Computed values

We ran r2SCAN with HSE06 band edges on a-Al2O3 covered by crystalline NbScN2, with 2 interfacial O atoms per nm² (remark: a learned potential made the glass; doubtful) and found that its hole Schottky barrier is 3.886 eV. We ran DFT (r2SCAN) on Zr3BS2 (space group C2/m, #12) and found that its ħω_p (intraband, unscreened) is 2.60 eV, its smallest principal Drude plasma energy ħω_p is 1.83 eV, its lowest plasmon frequency is 19.83 eV, its solar absorptance of an opaque sample is 49 %, its daylight transmission at 10 nm thickness is 34 % and its spectral width of the hyperbolic regime is 0.00 eV. When CdI2Cl8 (space group C2/c, #15) is calculated with r2SCAN+rVV10, the enthalpy of formation is -0.62 eV per atom. When Zr3NbZn4 (space group P4/mmm, #123) is calculated with DFT (r2SCAN), the average net Bader charge per Zr atom is 1.14 e, the average net Bader charge per Nb atom is 0.52 e and the average net Bader charge per Zn atom is -0.98 e. We ran HSE06 with spin–orbit coupling on electrons in AgHg2AlSe4 (space group I-42m) and found that its Seebeck coefficient at 300 K and a carrier concentration of 1e+18 cm⁻³ is -198 uV/K and its Seebeck coefficient at 300 K and a carrier concentration of 1e+19 cm⁻³ is -65 uV/K. When Rb2InCrI6 (space group I4/m, #87) is calculated with hybrid DFT (HSE06), the magnitude of the largest Cr magnetic moment within atomic spheres is 3.74 Bohr magnetons and the magnitude of the largest In magnetic moment within atomic spheres is 0.20 Bohr magnetons. When T′-Pr2CuO4 (space group I4/mmm, #139) is calculated with r2SCAN+U, the atomic volume is 14.1 Å³ per atom. When Pr2CuO4 (I4/mmm) is measured, the volume is 13.69 Å³/atom (diffraction). We ran DFT (r2SCAN) on Heusler PrAg2In and found that its elastic constant C11 is 99.0 GPa, its elastic constant C12 is 66.1 GPa and its elastic constant C44 is 29.1 GPa. When Pu2NI3 (space group C2/m, #12) is calculated with r2SCAN+rVV10, the energy above the ground-state hull is 0.0 meV/atom, the atomisation energy per atom is 4.27 eV per atom, the calculated density is 7.78 g/cc and the E_form (SOC) is -1.479 eV per atom. We ran r2SCAN+U and HSE06 on CoTi2O2(PO4)2 (space group P21/c) and found that its static dielectric constant κ is 11.6. When Heusler Rh2CuSn (space group Fm-3m) is calculated with DFT (r2SCAN), the energy below which phonons contribute half of the electrical resistivity at 77 K is 14 meV. When Cs3CoI5 (space group Pnma, #62) is calculated with r2SCAN+U+rVV10, the theoretical minimum direct band gap is 2.48 eV and the bandgap calculated with spin–orbit coupling (SOC) is 2.26 eV. We ran DFT (r2SCAN) on TiFeRhPt (space group I-4m2, #119) and found that its dip position in the reflection spectrum is 460 nm and its reflectance at the dip is 56 %. When CrMoSe2S2 (space group P-6m2, #187) is calculated with r2SCAN+rVV10, the net magnetization is 0.00 μ_B/atom. When Ca vacancy in Ca2MgAs2 (space group Cmc21) (site 4a at 0 0.03 0) is calculated with r2SCAN+rVV10 with HSE06 band edges (remark: further charges may be stable), the (+2/-1) CTL above the VBM is 0.10 eV, the (+2/-1) CTL below the CBM is 1.79 eV, the (-1/-2) CTL above the VBM is 0.16 eV and the (-1/-2) CTL below the CBM is 1.74 eV. We ran DFT (r2SCAN) on Mn5Al (space group Cmmm, #65) and found that its enthalpy of formation is -0.10 eV per atom.